{"formula": "SnPb₃O₄", "sg": "#107", "case": "two-dimensional (2D) nanosheet, number of layers: 2", "xc": "rev-vdW-DF2", "energy of cleavage [J m-2]": 0.36}
{"formula": "B2H5Cl", "sg": "P21/m", "xc": "r2SCAN+rVV10", "lattice energy (E_latt) [kJ/mol]": 34.0}
{"formula": "Tl₂SrSb₂Se₅", "sg": "#160", "xc": "r2SCAN meta-GGA", "E_f [eV/atom]": -0.74}
{"formula": "MnSbS₂Br", "sg": "#12", "xc": "GGA-PBE", "atomic volume [Å³/atom]": 23.5, "observed": "volume 23.38 Å³/atom (diffraction)"}
{"formula": "BiSI", "sg": "P4/nmm", "xc": "r2SCAN+rVV10", "VB1–VB2 splitting at the VBM [eV]": 0.39, "closest approach in energy of the next band to the lowest conduction band in the vicinity of the CBM [eV]": 0.08, "smallest separation ΔE_min to the next band for near-edge hole states [eV]": 0.00, "average in-plane me* [m_0]": 0.14}
{"formula": "Mg₂SBr₂", "sg": "#164", "xc": "an independent-particle absorption spectrum (r2SCAN+rVV10, shifted to HSE06's gap)", "remark": "by direct transitions alone, 0.30 eV above the indirect gap", "photon energy at α = 1 × 10⁴ cm⁻¹ [eV]": 5.25}
{"formula": "CsCl-type LaIn", "sg": "#221", "xc": "r2SCAN meta-GGA", "crystal density [g/cc]": 6.80, "cohesive energy (E_coh) [eV/atom]": 3.81, "density of states at the Fermi level [per eV per atom]": 0.42}
{"formula": "NaCaPtAl", "sg": "#160", "xc": "r2SCAN meta-GGA", "net spin moment [μ_B/atom]": 0.00}
{"formula": "Li3MoF5", "sg": "Cm", "xc": "r2SCAN+U", "E_f [eV/atom]": -2.72}
{"formula": "W₂Re₃Co₃B₄", "sg": "#6", "xc": "r2SCAN meta-GGA", "calculated energy gap [eV]": 0.00}
{"formula": "SrMg2N2", "sg": "P-3m1", "case": "+1.6% uniaxial strain along [11-20]", "xc": "GGA-PBEsol", "atomic volume [Å³/atom]": 14.4}
{"formula": "NaBaSi₂O₆", "sg": "#225", "xc": "a learned potential, quasi-harmonic to first order, on a structure that the potential relaxed and DFT didn't", "αL (directional avg., 300 K, ML potential) [ppm/°C]": 13.0, "mean αL (ML potential, 300–1000 K) [ppm/°C]": 15.2, "average Grüneisen parameter at 300 K from a machine-learning potential": 2.47, "thermal pressure coefficient αK_T at 300 K (MLIP) [MPa/K]": 8.09, "axial thermal expansivity along a at T = 300 K using a machine-learned force field [ppm/°C]": 13.0, "coefficient of thermal expansion in the b direction at 300 K calculated with a machine learning interatomic potential [ppm/°C]": 13.0}
{"formula": "NaCuSe", "sg": "#194", "xc": "HSE06 hybrid DFT", "calculated energy gap [eV]": 1.11}
{"formula": "Pb₂(BO₃)F", "sg": "#1", "xc": "r2SCAN meta-GGA", "atomic volume [Å³/atom]": 15.7, "observed": "Pb2(BO3)F (P63/m): volume 15.75 Å³/atom (296 K, diffraction)"}
{"formula": "orthorhombic CsSnBr₃", "sg": "#62", "xc": "r2SCAN+rVV10", "E_f [eV/atom]": -1.36}
{"formula": "AlH₃", "sg": "#167", "xc": "GGA-PBEsol", "atomic volume [Å³/atom]": 7.9, "observed": "AlH3 (Pnnm): volume 9.52 Å³/atom (293 K, diffraction)"}